compound  symmetry  system  method  remark  result  experimental value
cubic Au3Zn  Pm-3m  -  GGA-PBEsol  -  DOS within ~0.2 eV of EF 0.320 states/eV per atom; mean Fermi speed 9.727 10⁵ m/s  -
orthorhombic LaIrTe  Pnma  non-spin-polarized  r2SCAN meta-GGA  -  density ρ 10.23 g/cm^3; cohesion energy 5.51 eV per atom; total density of states (TDOS) at EF 0.183 per eV per atom  -
tetragonal Li2CO3  P42mc  -  HSE06 hybrid DFT  -  total magnetic moment per atom 0.00 μ_B/atom  -
tetragonal CsMn2Bi2  I4/mmm  -  GGA-PBE  not the ground state  density ρ 6.520 g/cm^3; mean distance to the closest neighbouring atom 3.065 Å; unit cell dimension a 4.659 Å; c 15.51 Å; mean Bi-site bond distance (CN = 4) 2.832 Å  -
monoclinic Rb2NaGdCl6  P21/c  -  r2SCAN+rVV10  -  volume 29.3 Å3/atom  -
BaAg2Sb2  P4/nmm  -  r2SCAN meta-GGA  -  density ρ 7.25 g/cm^3; energy relative to the most stable decomposition products -16 meV atom⁻¹; cohesion energy 3.15 eV per atom; total density of states (TDOS) at EF 0.33 per eV per atom  -
tetragonal K2CoH7  P42nm  -  HSE06 hybrid DFT  -  calculated min. direct gap 4.69 eV  -
monoclinic Cs2GeSi  C2  -  r2SCAN meta-GGA  -  density ρ 3.77 g/cm^3; energy relative to the most stable decomposition products 10 meV atom⁻¹; cohesion energy 2.71 eV per atom  -
Li2Ti3Ag4Cd  P4/mmm  -  r2SCAN meta-GGA  -  density ρ 6.95 g/cm^3; energy relative to the most stable decomposition products 54 meV atom⁻¹; cohesion energy 3.04 eV per atom; total density of states (TDOS) at EF 0.54 per eV per atom  -
orthorhombic PaNF2  Cmcm  -  r2SCAN+rVV10  -  calculated E_gap 2.27 eV  -
rocksalt LaS  Fm-3m  -  GGA-PBEsol  -  total EPC strength λ 0.345; electron mean free path λ (300 K) 8.119 nm  -
monoclinic ZnMoO4  -  -  HSE06 hybrid DFT  -  calculated E_gap 3.56 eV  optical gap = 3.17 eV (at an unstated temperature, by optical absorption, on a powder of microcrystals)
tetragonal LiPt2Hg  P4/mmm  -  r2SCAN meta-GGA  -  minimum over directions of the r2SCAN phonon-limited resistivity ρ at 300 K 7.42 uOhm cm; maximum-to-minimum directional resistivity ratio from the r²SCAN functional 1.07; electrical resistivity due to phonon scattering at 77 K, calculated with Ziman's formula and the r2SCAN functional 1.60 uOhm cm; temperature coefficient of resistivity (TCR) due to electron-phonon scattering at 300 K, calculated with r2SCAN 0.347 % per K; Drude relaxation time at 300 K (r2SCAN) 12.7 fs; plasma energy ħω_p (r2SCAN) 7.05 eV  -
GaSb-I  -  (110) plane strained biaxially by -0.75%  GGA-PBE  doubtful: the gap is so narrow that the bands may be crossed or inverted  calculated lowest direct bandgap 0.129 eV  unstrained GaSb (F-43m): band gap = 0.73 eV (298 K)
NaCl-type ScAs  -  (001) plane strained biaxially by +1.2%  r2SCAN meta-GGA  without LO-TO splitting  highest phonon wavenumber at q = 0 (without LO–TO splitting) 240 cm⁻¹  -
triclinic AlCu  P-1  [001] axis strained uniaxially by +2%  r2SCAN+D4  -  DOS within ~0.2 eV of EF 0.207 states/eV per atom  -
hexagonal KSc2InSe4  P63/mmc  -  r2SCAN+rVV10  -  density ρ 4.59 g/cm^3; energy relative to the most stable decomposition products 18 meV atom⁻¹; cohesion energy 4.48 eV per atom  -
B2 RuAl  Pm-3m  -  r2SCAN meta-GGA  -  DOS within ~0.2 eV of EF 0.758 states/eV per atom; mean Fermi speed 5.785 10⁵ m/s  -
HgHfF6  R-3  -  r2SCAN meta-GGA  -  density ρ 6.29 g/cm^3; energy relative to the most stable decomposition products 44 meV atom⁻¹; cohesion energy 4.62 eV per atom  -
cubic NaNi2Ga  Fm-3m  -  r2SCAN meta-GGA  -  maximum magnetic moment on an individual atom 0.23 Bohr magnetons; magnetization 0.08 T; abs(P(EF)) 44 %; ferromagnetic stabilization energy relative to the lowest competing magnetic order 8 meV per magnetic atom  -
BiAs2Te3I3  P31m  -  r2SCAN+rVV10  -  density ρ 5.99 g/cm^3; energy relative to the most stable decomposition products 11 meV atom⁻¹; cohesion energy 2.50 eV per atom  -
tetragonal Cs4TlIBr4  I4/m  -  GGA-PBE  -  total magnetic moment per atom 0.00 μ_B/atom  -
CdCl2  R-3m  +0.8% uniaxial strain along [11-20]  PET-MAD-S 1.6+D3(BJ) (machine-learned potential)  -  min. optical phonon freq. at Γ (imag. as negative) 131.7 cm⁻¹; average κL at 300 K 2.531 W/(m·K); κL perpendicular to c at 300 K 3.267 W/(m·K); κL along the c axis at 300 K 1.058 W/(m·K); average lattice thermal conductivity of the isotopically pure crystal at 300 K 2.551 W/(m·K)  -
monoclinic Ir5Sb3Te5Se2  Cm  -  a Pourbaix diagram (r2SCAN+rVV10, with tabulated energies of ions and oxides)  -  max. ΔG_pbx (pH 13, −0.7 to 0.7 V) 0.70 eV per atom  -